Formula	Symmetry	Theory	V/N [Å³/atom]	experiment
stannite-type CZTSe	-	OFR2	23	volume = 22.93 Å³/atom (diffraction)
TiSnS2	No. 166	DFT (r2SCAN)	21	-
CsFeInF6	No. 5	r²SCAN+U	20	-
Sr3GaO2	No. 59	DFT (r2SCAN)	21	-